Formula & Symmetry & Theory & Result & measured \\
\hline
SrAgGa2Si & Imm2 & r2SCAN & mean interband ε2 from 800 to 2500 nm 22 & - \\
CsNiI3 & P63/mmc & r2SCAN+U+rVV10 & volume 37.0 Å³/atom & volume 36.41 Å³/atom (100 K, diffraction) \\
calcium ferrite-type NaTi2O4 & - & r2SCAN+U & shear modulus 88.7 GPa; Young's modulus 224 GPa; Poisson ratio 0.26; density 4.12 g/cm³; hydrostatic bulk modulus 157 GPa; universal anisotropy index 0.10 & - \\
Y3AuIn3 & C2/m & r2SCAN & states at the Fermi level 0.48 per eV per atom & - \\